## Cs2TeSe2 (space group Cmc2_1)
r²SCAN+rVV10 results
maximum longitudinal piezoelectric constant e_33: 0.46 C/m²
highest longitudinal piezoelectric charge constant: 17.3 pC/N
maximum longitudinal piezoelectric voltage coefficient: 178.6 mV m/N
maximum shear piezoelectric coefficient: 25.9 pC/N
hydrostatic piezoelectric coefficient d_h: 18.1 pC/N
maximum thickness-extensional electromechanical coupling k_t²: 7.7 %

## Na2MnO3 (space group C2/m)
r²SCAN+U results
net magnetic moment μ: 0.0 μ_B/atom

## RbK2Au3Sb2 (space group R-3m)
HSE06 hybrid DFT results
calculated direct gap E_g^dir: 1.48 eV

## Cs6OCl4 (space group R-3c), -1% axial strain in the [0001] direction
DFT (PBEsol) results
volume per atom: 37 Å³ per atom
measured: unstrained Cs6OCl4 (R-3c): volume = 38.18 Å³/atom (diffraction)

## Fe2Co (space group I4/mcm)
DFT (PBE) results
net magnetic moment μ: 2.3 μ_B/atom

## KNa2CuGe4 (space group Pmmn)
DFT (PBE) results
formation enthalpy: -0.2 eV/atom

## Gd2Pd5S8 (space group P-4m2)
r2SCAN meta-GGA results
density: 6.22 g/cm^3
decomposition energy (negative if stable): 21 meV atom⁻¹
cohesive energy (E_coh): 4.55 eV/atom

## CsScS2 (space group I-42d)
an optimally tuned hybrid (PBE-based, with a spin-orbit correction) results
excess of the minimum direct energy gap over E_g as predicted by the optimally tuned hybrid: 0.00 eV

## TlCrS2 (space group R-3m)
r²SCANh results
largest atomic magnetic moment: 2.88 μ_B
μ_0M_s: 0.42 T
energetic preference for ferromagnetism over the lowest-lying alternative ordering: 1 meV per magnetic atom
measured: TlCrS2 (phase not stated): saturation moment per atom = 0.497 μB (powder, 3 K)

## PaTe3 (space group P2_1/m)
rev-vdW-DF2 results
density: 8.03 g/cm^3
decomposition energy (negative if stable): -42 meV atom⁻¹
N(E_F): 0.80 per eV per atom

## CaLa3Si2I4 (space group Pm)
r2SCAN meta-GGA results
formation enthalpy: -1.3 eV/atom

## Tl2SBr6 (space group Fm-3m)
r²SCAN+rVV10 with independent particles and r²SCAN+rVV10's gap, at long wavelengths results
independent-particle birefringence Δn in the long-wavelength limit: 0.000
long-wavelength refractive index (IPA): 2.86